Computed values

We ran r2SCAN on Ir1 Ni14 Pt1 in Amm2, No. 38 and found that its magnetisation is 0.71 T and its spin polarisation at Fermi level is -66 %. We ran WC on Se1 Si1 Th1 in I4/mmm, No. 139 (+4.5% shear strain between [110] and [001]) and found that its density of states within about 0.2 eV of the Fermi level is 0.170 states/eV per atom. When B1 Ge2 Ni6 in P-62m, No. 189 is calculated with r2SCAN, the interband ε2 (3 eV) is 13 and the interband ε2 (5 eV) is 9.6. When InN (indium(III) nitride) in F-43m, No. 216 (+2.4% biaxial strain in the (001) plane) is calculated with r2SCAN, the energy relative to the unstrained cell is 6.893 meV/atom and the mean in-plane stress, positive in tension is 2.955 GPa. When ZnSnF6 (zinc hexafluorostannate) in Fm-3m, No. 225 is calculated with r2SCAN, the field gradient Vzz (Zn) is 0.00 ×10²¹ V/m², the field gradient Vzz (Sn) is 0.00 ×10²¹ V/m², the field gradient Vzz (F) is 15.7 ×10²¹ V/m² and the field gradient's asymmetry (F) is 0.00. When Cu in an interstitial position (Cu_i) in Ca1 O4 Y2 in Fd-3m, No. 227 is calculated with r2SCAN, against HSE06's band edges, the defect's donor level, below the conduction-band bottom is 1.05 eV, the defect's deepest level, from the nearer band edge is 1.77 eV and the defect's acceptor level, above the valence-band top is 5.27 eV. We ran HSE06 on Cs2LiPdF6 in C2/m and found that its sizes of the largest moments within atomic spheres (Pd) is 0.60 μB. We ran r2SCAN with HSE06 band edges on a Li vacancy (V_Li) in K1 Li4 Nb1 O5 in P-1, No. 2 (site 2i at 0.16 -0.0 0.38) (remark: further charges may be stable) and found that its unpaired electrons (charge 0) is 1 and its unpaired electrons (charge -1) is 0.00. When stibnite antimony sulfide in Pnma, No. 62 is calculated with HSEsol, the bulk modulus is 26 GPa. As measured, it has a bulk modulus of 26.9 GPa (pressure-volume equation of state). We ran r2SCAN on Tb2ErN3 in P-3m1 (remark: 4f levels left out) and found that its energy above hull is 5 meV/atom and its density is 9.98 g/cm³. When NbAu2Zn3 in P4/mmm is calculated with PBEsol, the lowest optical phonon at the zone centre (negative if imaginary) is 48.91 cm⁻¹. We ran r2SCAN on Al3Mo on an amorphous HfO2 substrate (remark: a learned potential made the glass) and found that its work function of the parted electrode is 4.151 eV and its unrelaxed work of separation is 1.788 J/m².